First-principles data

Ag₃GeF₉ (C2/c) by hybrid DFT (HSE06) → theoretical minimum direct energy gap 1.08 eV
HgBa₂O₂At₂ (C2/m) by hybrid DFT (HSE06) → theoretical minimum direct energy gap 3.80 eV, theoretical fundamental gap including spin–orbit effects 2.75 eV, theoretical spin-orbit-corrected direct band-gap energy 2.96 eV
ZnSr₂Sb₂ (Cmc2₁) by hybrid DFT (HSE06) → theoretical minimum direct energy gap 1.09 eV, theoretical fundamental gap including spin–orbit effects 0.75 eV, theoretical spin-orbit-corrected direct band-gap energy 0.90 eV
Mg₂Sb₂O₇ (P1̄) by hybrid DFT (HSE06) → theoretical minimum direct energy gap 3.23 eV
ZrMnO₃ (R3c) by hybrid DFT (HSE06) → theoretical minimum direct energy gap 4.56 eV
AlAg₇F₁₂ (P1̄) by hybrid DFT (HSE06) → theoretical minimum direct energy gap 1.19 eV
Sr₃KBr₇ (Cmcm) by hybrid DFT (HSE06) → theoretical minimum direct energy gap 4.96 eV, theoretical fundamental gap including spin–orbit effects 4.91 eV
cubic SnTe by BLYP → theoretical minimum direct energy gap 0.40 eV; vs measured: band gap = 0.18 eV (rock salt)
C₁₂H₁₂CoN₁₀O₂ (P2₁/c) by hybrid DFT (HSE06) → theoretical minimum direct energy gap 3.86 eV
OsNa₂Rb₂O₆ (C2/m) by hybrid DFT (HSE06) → theoretical minimum direct energy gap 2.53 eV, theoretical fundamental gap including spin–orbit effects 2.47 eV, theoretical spin-orbit-corrected direct band-gap energy 2.47 eV
C₁₁H₈N₄ (P2₁/m) by hybrid DFT (HSE06) → theoretical minimum direct energy gap 2.13 eV, theoretical fundamental gap including spin–orbit effects 1.78 eV
VAgRb₂Cl₆ (P3̄m1) by hybrid DFT (HSE06) → theoretical minimum direct energy gap 2.79 eV, ρ 3.05 g/cc, signed distance to the hull of all other phases (positive above) 11 meV atom⁻¹
BaTiS3 (Cmc21) by hybrid DFT (HSE06) → theoretical minimum direct energy gap 0.73 eV, theoretical fundamental gap including spin–orbit effects 0.73 eV, theoretical spin-orbit-corrected direct band-gap energy 0.73 eV; vs measured: BaTiS3 (hexagonal room-temperature phase, P63cm): band gap = 0.3 eV (300 K, scanning tunnelling spectroscopy)
AgNi2F6 (P42/mnm) by r²SCAN+U → theoretical minimum direct energy gap 0.48 eV
TaAuLi₂Te₄ (Pma2) by hybrid DFT (HSE06) → theoretical minimum direct energy gap 2.00 eV
NpTl₂Cl₆ (P2₁/c) by hybrid DFT (HSE06) → theoretical minimum direct energy gap 3.40 eV